PdAuCu (space group #107) was studied in SevenNet-l3i5 (machine-learned potential) (remark: without LO-TO splitting), where its top zone-centre optical mode equals 186 cm⁻¹.
Within r2SCAN+U, MgV2O2(PO4)2 (space group #1) is found to have an elastic constant C45 of 14.4 GPa, an elastic constant C46 of 11.0 GPa and an elastic constant C56 of 9.8 GPa.
Within DFT (r2SCAN), CuBe2GaS4 (space group #121) is found to have a crystallographic density Dx of 3.53 g cm⁻³, a formation energy ΔEcp relative to the most competing phases of 27 meV/atom and a cohesive energy of the solid of 4.21 eV atom⁻¹.
NaSr2Nb3O10 (space group #123) was studied in SevenNet-l3i5 (machine-learned potential), where its lowest ω_opt(Γ) (< 0 if imaginary) equals -110.2 cm⁻¹.
NaPt4Ge2 (space group #136) was studied in r2SCAN, harmonic, where its r²SCAN maximum phonon frequency ω_max equals 242 cm⁻¹, its r2SCAN minimum phonon frequency ω_min over cell-doubling modes (< 0 if imaginary) equals 33 cm⁻¹, its upper-to-lower edge frequency ratio of the lowest phonon band gap (r2SCAN, 1 if no gap) equals 1.21, its one-dimensional root-mean-square displacement of germanium at 0 K from r2SCAN equals 0.0393 Å, its centroid of the Ge-projected phonon DOS calculated with r2SCAN equals 183 cm⁻¹ and its Ge-sublattice mean force constant at the r2SCAN level equals 158 N/m.
CaNbO3 (space group R3c) was studied in DFT (r2SCAN), where its atomic volume equals 12.4 Å^3/atom.
Within DFT (r2SCAN), the (112) surface of MgIrGe (space group Pnma) is found to have a surface energy γ of 1.33 J m-2.
Within r2SCAN+U+rVV10, CoInCl6 (space group C2) is found to have an energy above hull (E_hull) of 58 meV/atom and a crystallographic density Dx of 3.45 g cm⁻³.
Within GFN1-xTB (tight binding), wurtzite GaN (-2.4% uniaxial strain along [1-100]) is found to have an atomic volume of 12.8 Å^3/atom. Measurements on unstrained GaN (P63mc) find a volume of 11.52 Å³/atom (diffraction).
Within DFT (r2SCAN), Zr2ON2 (space group C2/m) is found to have a VB1–VB2 splitting of 0.03 eV.
HoWO4Cl (space group #12) was studied in DFT (r2SCAN), where its specific isochoric heat capacity cv at T = 298 K equals 0.307 J g⁻¹ K⁻¹.
Within DFT (r2SCAN), a Fe atom occupying a Pt lattice site (Fe_Pt) (next to 12 Cu) in Pt3AgCu8 (space group #47) (1 in 12) is found to have an electronic density of states near the Fermi level (within about 0.4 eV) of 0.406 states/eV per atom, a spin polarization near the Fermi level of -14.42 %, a net spin magnetic moment per cell of 3.686 Bohr magnetons and a highest spin moment of any atom of 3.258 Bohr magnetons.
Within r2SCAN shifted to the HSE06 gap, Mg2MnSc2S6 (space group #12) is found to have a calculated absorption threshold measured from the band-gap energy of 0.34 eV, a direct absorption onset at α = 10 μm⁻¹ of 3.92 eV, an optical absorption coefficient for vertical transitions at a wavelength of 589 nm of 0.00 per μm and an ideal solar cell efficiency for a 0.5 μm thick absorber with direct absorption only of 8.5 %.
Cu3AsS4 (space group #215) (+3% biaxial strain in the (111) plane) was studied in DFT (r2SCAN), where its atomic volume equals 18.9 Å^3/atom. As measured, unstrained Cu3AsS4 (Pmn21) has a volume of 18.46 Å³/atom (diffraction).
LiNiN (space group Pmc21) (double counting: following, bands: pbesol, kelvin: 600) was studied in PBEsol+DMFT at 600 K, where its percentage of magnetic-ion-derived states at the poorer edge of the DMFT gap Eg, reported as 0 if Eg is zero or set by a wide band equals 0.00 %.
Within r2SCAN with HSE06 band edges, Si on N's site in beta-Si3N4 (space group P63/m) (site 2c at 1/3 2/3 0.25, in the growth that favours it most) (remark: further charges may be stable) is found to have a formation energy for EF in the middle of the band gap of 5.09 eV.
A neutral Be interstitial (Be_i) in RbBe4As3 (space group #123) (64-atom cell, from the pure elements) was studied in DFT (LDA) (remark: doubtful: it includes the strain energy of another functional's geometry), where its formation energy equals 2.84 eV.
Ta3Te2 (space group #139) was studied in r2SCAN+rVV10, where its exfoliation energy equals 30.3 meV/Å^2 and its exfoliation energy per unit area without the van der Waals term equals 8.07 meV/Å^2.
Within DFT (r2SCAN), the cubic Sc2O3(110) surface (terminated by Sc over 3 O and, on the other side, terminated by ScO2 over Sc2O2) is found to have an avg. surface energy γs of 1.46 J m-2, an ESS − EV (filled surface states) of 0.30 eV, a depth of empty surface states below the conduction band minimum of 0.21 eV and an isotropic part of the mean tensile surface stress of 0.7 N/m.
A F atom occupying an O lattice site (F_O) in Y4Zr3O12 (space group #2) (site 2i at 0.31 0.07 0.94, in the growth that favours it most) was studied in r2SCAN with HSE06 band edges, where its ΔEf(q = +1) with the Fermi energy at the VBM equals -4.01 eV, its ΔEf(q = 0) with the Fermi energy at the VBM equals 0.97 eV and its ΔEf(q = -1) with the Fermi energy at the VBM equals 6.00 eV.
MnGa2AlS6 (space group #15) was studied in DFT (r2SCAN), where its absolute value of the nuclear quadrupole coupling constant of gallium equals 10.0 MHz, its highest-frequency Ga NQR line equals 5.78 MHz, its aluminum electric field gradient (Vzz) equals 0.32 ×10²¹ V/m², its aluminum electric field gradient (EFG) asymmetry parameter equals 0.34, its absolute value of the nuclear quadrupole coupling constant of aluminum equals 1.14 MHz and its highest-frequency Al NQR line equals 0.336 MHz.
In3AuSb4 (space group #121) was studied in DFT (r2SCAN), where its lowest ω_opt(Γ) (< 0 if imaginary) equals 37.92 cm⁻¹.
Within DFT (r2SCAN), SrYAu2Ga4 (space group #38) is found to have a strontium electric field gradient (Vzz) of 3.32 ×10²¹ V/m², a strontium electric field gradient (EFG) asymmetry parameter of 0.18, an absolute value of the nuclear quadrupole coupling constant of strontium of 24.5 MHz, a highest-frequency Sr NQR line of 4.07 MHz, an yttrium electric field gradient (Vzz) of 2.64 ×10²¹ V/m² and an yttrium electric field gradient (EFG) asymmetry parameter of 0.47.
La2Ge2Bi (space group #65) was studied in r2SCAN+rVV10, where its barycentre of the filled part of the Ge 4p band referenced to the Fermi energy equals -3.05 eV, its number of 6s electrons per bismuth atom in filled states equals 1.7, its barycentre of the filled part of the Bi 6s band referenced to the Fermi energy equals -10.93 eV, its number of 6p electrons per bismuth atom in filled states equals 3.4 and its barycentre of the filled part of the Bi 6p band referenced to the Fermi energy equals -2.49 eV.